Computed values

Within r2SCAN meta-GGA, La2YScO6 (space group P21/c) is found to have an E above hull of 21 meV/atom, a cohesive energy of the solid of 7.09 eV per atom and a mass per unit volume of 5.90 g/cm3.

Within r2SCAN meta-GGA, the scandium(II) oxide(100) surface (space group No. 225) (remark: on (100), with the saddle 0.56 eV below the gas) is found to have a dissociative adsorption barrier of gas-phase NH3 (r2SCAN) of 0.00 eV.

Within HLE17, HgScAu2Si2 (space group No. 187) (+3% biaxial strain in the (0001) plane) is found to have a computed band gap E_g of 0.00 eV.

AlGa3N4 (010) [Cm] [wurtzite (11-20)] deposited on Bi2SiO5 (100) [Cmc21] was studied in r2SCAN+rVV10, where its d_min (film–substrate) equals 1.79 Å.

Within r2SCAN meta-GGA, B2 CoGa (space group No. 221) (at 9 GPa) is found to have a volume per atom of 11.0 Å3/atom. Experiment gives CoGa (Pm-3m) at ambient pressure a volume of 11.92 Å³/atom (diffraction).

Within r2SCAN+rVV10, C4H12N2O8P2Zn2 (space group No. 2) is found to have a ratio of bulk to shear moduli (K/G) of 1.74, a longitudinal acoustic velocity of 4.87 km s⁻¹, a speed of sound (transverse waves) of 2.78 km s⁻¹, an average sound velocity of 3.08 km s⁻¹, a characteristic Debye temperature Θ of 448 K and a κ_ph,min of 1.4 W/mK.

Within r2SCAN + SOC, holes in SrYGa3O7 (space group No. 35) is found to have a Seebeck coefficient α for a doping density of 1e+18/cm³ at 900 K of 830 uV/K, a Seebeck coefficient α for a doping density of 1e+19/cm³ at 900 K of 631 uV/K, a Seebeck coefficient α for a doping density of 1e+20/cm³ at 900 K of 433 uV/K and a Seebeck coefficient α for a doping density of 1e+21/cm³ at 900 K of 235 uV/K.

C49-TiSi2 on a F-terminated diamond (001) substrate was studied in r2SCAN with HSE06 band edges (remark: this method failed its lab check), where its Φ_Bn equals 0.66 eV and its Φ_Bp equals 4.64 eV.

InGa2B2P5 (space group No. 160) (at 1.5 GPa) was studied in HISS, where its computed band gap E_g equals 1.12 eV.

Within r2SCAN meta-GGA, Sc5Pt6Sn (space group No. 71) is found to have a density of states at the Fermi level of 0.47 per eV per atom.

Within HSE06 hybrid DFT, a defect pair of an interstitial F atom and a Si-on-Zr substitution (F_{i}–Si_{Zr}) in baddeleyite (zirconium(IV) oxide) (remark: some electrons of Si_Zr–F_i(-3) may be the host's own; Si_Zr–F_i can rearrange into a lower defect; some electrons of Si_Zr(-2) may be the host's own; F_i can rearrange into a lower defect) is found to have an association energy (Si_{Zr}′′ + F_{i}′ → (Si_{Zr}–F_{i})′′′, positive means attraction) of 0.10 eV.

Within HSE06 hybrid DFT, Ba2CaS3 (space group No. 164) (on the lattice of Ba2SrS3) is found to have a computed band gap E_g of 3.17 eV.